Calculated properties

[r2SCAN meta-GGA] Ba2Cu2O5 in Pna21: energy separation ΔE to the next valence band = 0.00 eV
[r²SCAN+rVV10 with HSE06 band edges] rock salt-type MgO (001) covered by Pd (001): n-type barrier height = 3.96 eV
[r²SCAN+rVV10] InGaN2 (100) [Pmc21] [wurtzite (11-20)] on top of ZrO2 (001) [P42/nmc]: work per unit area to separate the interface into two free surfaces = 1.61 J/m^2, shortest interatomic distance across the interface = 1.88 Å, interfacial dipole = -0.23 eV
[r2SCAN meta-GGA] NiPtZnAl in F-43m: mean net atomic charge of Ni from Bader analysis = -0.43 e, mean net atomic charge of Pt from Bader analysis = -2.08 e, mean net atomic charge of Zn from Bader analysis = 0.48 e, mean net atomic charge of Al from Bader analysis = 2.03 e
[mBJ] Ba2LaRuO6 in R-3, ε_[0001] = +2%, uniaxial: largest on-site spin moment = 2.117 μ_B; vs measured: unstrained Ba2LaRuO6 (P-1): ordered moment 1.96 μB (powder, for Ru, neutron diffraction)
[r2SCAN meta-GGA] Nb4GaC2Sb in P-6m2: reflectance at 450 nm = 53 %, reflectance at 550 nm = 53 %, reflectance at 633 nm = 53 %, reflectance at 650 nm = 52 %
[HSE06 hybrid DFT] Bi2CdPtO6 in R3: calculated E_g (direct) = 2.14 eV, calculated fundamental gap including spin–orbit effects = 2.09 eV, calculated SOC-corrected minimum direct gap = 2.09 eV
[r2SCAN meta-GGA] Ba3AlF9 in Pnma: EFG V_zz (Al) = 0.059 ×10²¹ V/m², η of the EFG at Al = 0.10, magnitude of the Al quadrupole coupling constant = 0.210 MHz, highest ν_NQR(Al) = 0.063 MHz